* tetragonal Pd12Pt3In [P4/mmm]: r2SCAN convex hull distance ΔE_hull 12 meV/atom, cohesive energy of the solid 4.43 eV atom⁻¹, electronic density of states at the Fermi level N(EF) 1.37 per eV per atom, unenhanced Sommerfeld coefficient γ 51.5 mJ/(mol K²), mass per unit volume 13.48 g/cm³, formation energy with SOC -0.142 eV atom⁻¹
* anatase TiO2 [I41/amd]: r2SCAN average linear CTE at room temperature 4.519 10⁻⁶/K, Grüneisen coefficient at a temperature of 300 K 0.954, heat capacity at room temperature under constant pressure 55.38 J/(mol K), S_298.15 49.50 J/(mol K) [lab value: linear thermal expansion coefficient = 5.78 10⁻⁶/K (298.15 K, synchrotron powder X-ray diffraction), heat capacity = 55.3 J/(mol K) (anatase, 298.15 K), standard entropy = 49.92 J/(mol K) (anatase, 298 K); TiO2 (phase not stated): Grüneisen parameter = 1.72]
* monoclinic C12H8MnN2O4 [C2/c]: r2SCAN+rVV10 constant-volume heat capacity (Cv, 50 K) 57 J/(mol K), constant-volume heat capacity (Cv, 100 K) 122 J/(mol K), constant-volume heat capacity (Cv, 200 K) 202 J/(mol K), constant-volume heat capacity (Cv, 298 K) 275 J/(mol K), constant-volume heat capacity (Cv, 600 K) 440 J/(mol K), constant-volume heat capacity (Cv, 1000 K) 545 J/(mol K)
* rhombohedral LaYBiAs [R3m]: r2SCAN+rVV10 convex hull distance ΔE_hull 75 meV/atom, cohesive energy of the solid 5.04 eV atom⁻¹, electronic density of states at the Fermi level N(EF) 0.11 per eV per atom, unenhanced Sommerfeld coefficient γ 1.08 mJ/(mol K²), mass per unit volume 7.06 g/cm³, formation energy with SOC -1.492 eV atom⁻¹